Simulation summary

According to PET-OMat-S (machine-learned potential), TiTaVC3 (space group No. 107) has a K0 of 276 GPa.
At the WC level, rock-salt sodium fluoride (space group No. 225) (+1% biaxial strain in the (001) plane, other dimensions held) shows a theoretical lowest direct bandgap of 6.140 eV. Measurements on unstrained NaF (Fm-3m) find a band gap of 11.5 eV (approximate value).
According to DD-RSH-CAM, orthorhombic calcium chloride (space group No. 58) has a theoretical difference between the lowest direct and fundamental band gaps (E_dir − Eg) in DD-RSH-CAM of 0.00 eV.
At the at 0 K, the Pockels tensor level, Ca8Sb4H2O (space group No. 139) shows a largest clamped electro-optic coefficient of 0.00 pm/V, a clamped n³r/ε in the optimal direction (ε parallel to the applied field) of 0.00 pm/V and a highest clamped EO figure of merit n³r of 0.00 pm/V.
At the DFT-HSE06 level, CaY2Te4 (space group C2/m) shows a theoretical VBM–CBM gap of 1.53 eV.
At the PET-OMat-S (machine-learned potential) level, MgLa2S4 (space group No. 227) (remark: without LO-TO splitting) shows a highest phonon wavenumber at q = 0 (without LO–TO splitting) of 292 cm-1.
At the PBE+D3(BJ) level, antimony(III) telluride (Sb2Te3) (space group No. 166) (+0.75% uniaxial strain along [11-20]) shows a cell volume per atom of 31.5 Å³/atom. Experiment gives unstrained Sb2Te3 (R-3m) a volume of 31.24 Å³/atom (diffraction).
According to DFT-r2SCAN, A15 Nb3Os has a cell volume per atom of 17.0 Å³/atom. In experiments on it, the volume is 16.93 Å³/atom (diffraction).
According to DFT-PBEsol, LaAu (space group Cmcm) has a net magnetization of 0.00 Bohr magnetons per atom.
At the r²SCAN+rVV10 level, BaAg2SiTe4 (space group No. 23) shows a crystallographic density Dx of 5.88 g cm⁻³, an E_hull (compound itself excluded from the hull) of 13 meV atom⁻¹ and a cohesive energy of 3.54 eV per atom.
At the r²SCAN+rVV10 level, Rb6Po2S (space group No. 139) shows a cell volume per atom of 48.2 Å³/atom.
According to DFT-r2SCAN, SmGa (space group No. 63) has a cell volume per atom of 25.4 Å³/atom.
At the HSE06@PBE level, the (1 1 0) facet of stishovite (silica) (space group No. 136) (9.0 Å film) shows a CBM depth below vacuum of 3.64 eV. Experiment gives SiO2 (amorphous) a surface electron affinity of 0.9 eV (300 K, approximate).
At the DFT-r2SCAN level, PbMoO4 (space group I41/amd) shows a Fröhlich polaron coupling constant αe of conduction-band electrons of 4.76, an electron Fröhlich polaron binding energy E_pol of 168.7 meV, a Fröhlich coupling constant for holes of 3.64, a Fröhlich polaron binding energy for holes of 127.1 meV, a high-frequency relative permittivity used in polaron modelling of 4.13 and a static relative permittivity εs entering the polaron model of 23.8.
According to the Bethe-Salpeter equation (on r²SCAN's bands), HgAlS2 (space group C2/m) has a BSE binding energy of the lowest singlet exciton of 0.437 eV, an energy of the first bright exciton relative to the lowest singlet exciton of 0.000 meV, a total oscillator strength of the first bright excitonic transition of 2.72 per nm³, an oscillator strength of the first bright exciton along its strongest polarization direction of 8.1 per nm³ and a ΔEST of 364.3 meV.
According to DFT-PBEsol, hexagonal ZrRuAs has a 300 K nanowire resistivity for a square cross section 8 nm on a side of 76.2 uOhm cm.
At the r²SCAN+rVV10, from the Fermi surface level, LaPtH4 (space group No. 71) shows an average plasma frequency ωp of 3.31 eV.
According to HSEsol, LiGaSnS4 (space group I-4) has a formation energy per atom of -0.83 eV per atom.
According to DFT-r2SCAN, LiGdCu2F8 (space group No. 97) (remark: the magnetic order is undecided) has a maximum local moment m_max of 6.87 μB, a spontaneous magnetization of 0.41 T and an energetic preference for ferromagnetism over the lowest-lying alternative ordering of -3 meV per magnetic atom.
At the DFT-r2SCAN level, TlReF6 (space group No. 166) shows a crystallographic density Dx of 6.33 g cm⁻³, an E_hull (compound itself excluded from the hull) of -39 meV atom⁻¹ and a cohesive energy of 4.19 eV per atom.
At the DFT-r2SCAN level, Tl2YSbS4 (space group No. 166) shows an electron effective mass in the lightest direction of 0.23 m0, an electron effective mass in the heaviest direction of 0.59 m0, an electron density-of-states effective mass of 0.29 m0, an energy separation to the next conduction band at the CBM of 1.26 eV, a smallest vertical gap to the next band up among states near the conduction band edge of 1.15 eV and a smallest principal effective mass of holes of 0.26 m0.
At the DFT-r2SCAN level, nickel(II) hexafluoroantimonate (NiSb2F12) (space group No. 122) shows a maximum local spin moment of 1.810 μB.
According to DFT-PBEsol, Sc4Cu3Au (space group Im-3m) has a cell volume per atom of 17.2 Å³/atom.
At the LAK level, MgZn2S3 (space group No. 44) (remark: doubtful: it includes the strain energy of another functional's geometry) shows a formation energy per atom of -1.30 eV per atom.